Computed values

r2SCAN+rVV10 predicts that CsLaTeS (space group No. 160) has a V/N of 37 Å³/atom.
vdW-DF-cx gives MgAl (space group No. 12) a V/N of 20 Å³/atom.
DFT (r2SCAN) gives BaAgInGa2 (space group Imm2) a V/N of 25 Å³/atom.
Experimentally, C5H8N4O4 (Cc) at ambient pressure has a volume of 9.37 Å³/atom (100 K, diffraction). SevenNet-0+D3(BJ) (machine-learned potential) gives C5H8N4O4 (space group No. 9) (external pressure of 2 GPa) a V/N of 8 Å³/atom.
In experiments on SrGeO3 (C2/c) at ambient pressure, the volume is 15.91 Å³/atom (293 K, diffraction). rSCAN gives cubic perovskite strontium germanate (external pressure of 10 GPa) a V/N of 11 Å³/atom.
MACE-MPA-0 (machine-learned potential) gives Ca2MgO3 (space group No. 71) a V/N of 13 Å³/atom.
SOGGA gives Ti2CdI4 (space group C2/m) a V/N of 31 Å³/atom.
DFT (r2SCAN) predicts that Mg8SeSTe6 (space group Pm) has a V/N of 31 Å³/atom.
DFT (r2SCAN) predicts that BaYZrPdAu (space group No. 139) has a V/N of 30 Å³/atom.
In the lab, FeB (Pnma) shows a volume of 8.23 Å³/atom (300 K, diffraction). PET-OMat-S (machine-learned potential) predicts that β-FeB (space group Pnma) has a V/N of 8 Å³/atom.
DFT (r2SCAN) predicts that Pt6Ga2B (space group No. 225) has a V/N of 15 Å³/atom.
DFT (r2SCAN) predicts that TlRuO3 (space group No. 163) has a V/N of 17 Å³/atom.
r2SCAN+rVV10 predicts that Fr2Zn2S3 (space group C2/m) has a V/N of 28 Å³/atom.
r2SCAN+U predicts that Bi25FeO39 (space group No. 146) has a V/N of 17 Å³/atom.
r2SCAN+rVV10 predicts that RbPbP (space group P3m1) has a V/N of 33 Å³/atom.
DFT (r2SCAN) gives HfZr2Co9 (space group No. 166) (biaxially strained by +1% in the (0001) plane) a V/N of 13 Å³/atom.
DFT-PBEsol predicts that CrHf7N4 (space group Pm) has a V/N of 14 Å³/atom.
DFT-PBEsol predicts that CaSc2In3 (space group No. 123) has a V/N of 23 Å³/atom.
DFT (r2SCAN) gives Fe3NiSb12 (space group No. 148) a V/N of 24 Å³/atom.
Measurements on unstrained YSi2 (P6/mmm) find a volume of 17.71 Å³/atom (diffraction). PET-MAD-S 1.6 (machine-learned potential) predicts that AlB2-type yttrium disilicide (under uniaxial strain of -0.8% in the [0001] direction) has a V/N of 19 Å³/atom.
DFT-PBEsol gives NaLiZnS2 (space group No. 156) a V/N of 18 Å³/atom.
DFT-PBEsol gives Sn2Ge4SeTe5 (space group No. 12) a V/N of 27 Å³/atom.
DFT (r2SCAN) gives CoVWN4 (space group P3m1) a V/N of 9 Å³/atom.
In the lab, unstrained CaMoO4 (I41/a) shows a volume of 12.98 Å³/atom (diffraction). MACE-MPA-0 (machine-learned potential) predicts that scheelite-type calcium molybdate (space group No. 88) (biaxially strained by +2% in the (110) plane) has a V/N of 14 Å³/atom.
In experiments on DyVO4 (I41/amd), the volume is 13.42 Å³/atom (diffraction). DFT (r2SCAN) gives dysprosium vanadate (space group No. 14) a V/N of 12 Å³/atom.
r2SCAN+rVV10 gives BaAg2Sb2 (space group P4/nmm) a V/N of 27 Å³/atom.
DFT (r2SCAN) predicts that Heusler Ru2MnGa has a V/N of 13 Å³/atom.
Stillinger-Weber (force field) predicts that ZnHgSeTe (space group No. 156) (biaxially strained by -1.5% in the (001) plane) has a V/N of 27 Å³/atom.
DFT (r2SCAN) gives TiRhZn2 (space group No. 59) a V/N of 14 Å³/atom.
vdW-DF3-opt2 predicts that PtCu2 (space group No. 12) has a V/N of 13 Å³/atom.
DFT (r2SCAN) predicts that Zr3Rh5Si2 (space group P4/mbm) has a V/N of 16 Å³/atom.
DFT (r2SCAN) gives MnNi23Sn8 (space group No. 38) a V/N of 13 Å³/atom.